Computed values

tetragonal HfFe2Pd9 [P4/mmm] by DFT-r2SCAN → average QTAIM charge of Hf 1.86 e, average QTAIM charge of Fe 0.84 e, average QTAIM charge of Pd -0.39 e
tetragonal BaRh2Si2 [I4/mmm] by DFT-r2SCAN → hyperbolic window width 0.00 eV, mean imaginary part of the interband dielectric function from 800 to 2500 nm 22
monoclinic LaBi3O6 [P2/c] by r2SCAN+rVV10 → calculated density 7.89 g/cm3, ΔE vs. competing phases 46 meV/atom, atomization energy per atom 4.83 eV per atom
tetragonal CaRu2Si2 [I4/mmm] by DFT-r2SCAN → mean imaginary part of the interband dielectric function from 800 to 2500 nm 29
Ni(001) on MoN(10−11) by r2SCAN+rVV10 → work of interfacial separation per unit area 3.82 J/m2, work of adhesion (capped at twice the metal surface energy) 3.82 J/m2, contact angle θ 72 °, interface distance d_int 1.64 Å
orthorhombic Cu2HgSnSe2S2 [Fmm2] by DFT-HSE06 → electronic dielectric constant 9.39, optical index n 3.06, birefringence 0.133, reflectance R (hν < E_g) 0.258, electronic polarizability volume 32.3 Å³ per formula unit
rhombohedral Ca3SF3 [R-3] by DFT-r2SCAN → density of states effective mass for electrons 2.2 m₀, N_C (300 K) 8.3e+19 per cm³, CB1–CB2 separation 0.34 eV, effective mass of holes 5.7 m₀, density of states effective mass of holes 14 m₀, N_V (300 K) 1.3e+21 per cm³
F-43m InAs(110) on R-3m NaScO2(10-14) by r2SCAN+rVV10 with HSE06 band edges → VBM of the film relative to the substrate 2.04 eV, CBM of the film relative to the substrate -3.45 eV
tetragonal HoAu2 [I4/mmm] by LAK → formation enthalpy -0.88 eV per atom
monoclinic Y2PdAg6 [C2/m] by DFT-r2SCAN → ρλ product along the least favorable axis 18.3 ×10⁻¹⁶ Ω m²
monoclinic Rb2Ba2IrO6 [C2/m] by DFT-r2SCAN → Weiss temperature -57 K
orthorhombic GaAl4Sb5 [Imm2] by r2SCAN+rVV10 → avg. on-site spring constant k of Ga 126 N/m, avg. on-site spring constant k of Al 134 N/m, avg. on-site spring constant k of Sb 149 N/m
monoclinic Cu2CdGeSeS3 [Cm], Pd(i) by the study of a defect (r2SCAN, against HSE06's band edges) → energy of formation of the defect with the Fermi energy at the gap centre, in the growth limit that favours it 2.08 eV, energy to form the interstitial from its elemental reservoir at a mid-gap Fermi level 1.22 eV
rhombohedral Ba2AuO2Br [R-3m] by BLYP → electron effective mass m* 0.75 m₀
CuCrO4 [C2/c] by DFT-r2SCAN → hydrostatic pressure coefficient of the energy gap 40.4 meV/GPa, theoretical slope of E_g versus the natural logarithm of volume -0.46 eV, theoretical volume deformation potential of the minimum direct band gap -0.40 eV, d ln μ/d ln V of the magnetic moment μ 0.03, bulk modulus under hydrostatic loading 11.5 GPa
tetragonal Na5Fe3F14 [P4/mnc] by r2SCAN+U → energy above hull (E_hull) 14 meV/atom, calculated density 3.30 g/cm3; vs measured: Na5Fe3F14 (high-temperature phase): density 3260 kg/m³
rhombohedral BaCu4Sb2 [R-3m] by DFT-r2SCAN → DOS(E_F) 0.34 per eV per atom
tetragonal GdZnSn2 [P4/nmm] by DFT-r2SCAN → magnitude of m_s(Gd) with SOC 7.12 μB
triclinic FrCl4 [P1] by r2SCAN+rVV10 shifted to the HSE06 gap → theoretical excess of the optical onset over the energy gap 0.00 eV, photon energy hν at the 10 per micron onset of direct absorption 3.03 eV, linear absorption coefficient (direct transitions, 589 nm) 0.00 per μm, ideal solar cell efficiency η (thickness L = 0.5 μm, direct absorption) 4.2 %
red HgI2 by r2SCAN+rVV10 → electron effective mass m* 0.22 m₀; vs measured: HgI2 (phase not stated): electron mass 0.37 m_e (single crystal, in the basal plane, 1.2 K, cyclotron resonance)
rhombohedral Cr2Se3 [R-3m] by r2SCAN+rVV10 → total magnetic moment per atom 1.20 μ_B/atom
tetragonal MgRh2PdB [P4/mmm] by AM05 → volume per atom 13.5 Å³/atom
monoclinic BiNbO4 [C2/c], (001)-plane biaxial strain: +2% by MS1 → theoretical minimum direct energy gap 3.110 eV; vs measured: BiNbO4 (P-1): optical gap 3.36 eV (at an unstated temperature, by diffuse reflectance, on a polycrystal)
rhombohedral Li2CdZnP2 [R3m] by DFT-r2SCAN → density of states effective mass for electrons 0.15 m₀, N_C (300 K) 1.5e+18 per cm³, CB1–CB2 separation 0.86 eV, effective mass of holes 0.42 m₀, density of states effective mass of holes 1.1 m₀, N_V (300 K) 2.9e+19 per cm³